DFT results

| Compound | Space group | System | Method | Result | experiment |
|---|---|---|---|---|---|
| orthorhombic Be<sub>2</sub>Al<sub>2</sub>Te<sub>5</sub> | Imm2 | - | r2SCAN meta-GGA | calculated direct band gap 1.26 eV | - |
| Mn2SnO4 | Cmmm | - | r²SCAN+U | crystallographic density D<sub>x</sub> 5.40 g/cm3; E<sub>compound</sub> − E<sub>competing</sub> phases 88 meV per atom | - |
| theta-TaN | P-6m2 | - | PET-OMat-S (machine-learned potential) | volume 11.0 Å3/atom | volume 10.78 Å³/atom (diffraction) |
| hexagonal GaN | - | at a pressure of 12 GPa | Tersoff (force field) | volume 10.8 Å3/atom | GaN (P63mc) at ambient pressure: volume 11.52 Å³/atom (diffraction) |
| CdZn3O4 | P-43m | - | DFT (PBE) | volume 13.4 Å3/atom | - |
| PtNiS2 | R3m | sheet, 1 layer | DFT-LDA | energy of cleavage 0.48 J/m² | - |
| triclinic K<sub>9</sub>(CN<sub>2</sub>)<sub>4</sub>(N<sub>3</sub>) | P1 | - | r2SCAN meta-GGA | total magnetic moment per atom 0.00 μB/atom | - |
| monoclinic Sr<sub>2</sub>VN<sub>3</sub> | C2/c | - | r²SCAN+rVV10 | crystallographic density D<sub>x</sub> 4.68 g/cm3; E<sub>compound</sub> − E<sub>competing</sub> phases -207 meV per atom; E<sub>coh</sub> per atom 5.28 eV/atom | - |
| NaH | Fm-3m | - | revTPSS | calculated energy band gap 4.37 eV | - |
| ThCr2Si2-type LaCo<sub>2</sub>Si<sub>2</sub> | - | - | PET-OMAD-S (machine-learned potential) | elastic constant C<sub>44</sub> 108.2 GPa; Poisson's ratio (Hill) 0.232; longitudinal wave velocity of the polycrystalline aggregate 5.927 km/s; polycrystalline transverse sound velocity 3.502 km/s; elastic Debye temperature θ<sub>D</sub> 462.9 K | - |
| cubic NiZnGe | F-43m | - | r2SCAN meta-GGA | total magnetic moment per atom 0.00 μB/atom | - |
| triclinic Si<sub>3</sub>H<sub>3</sub>(NH<sub>2</sub>)NCl<sub>5</sub> | P1 | - | r²SCAN+D4 | calculated direct band gap 5.73 eV | - |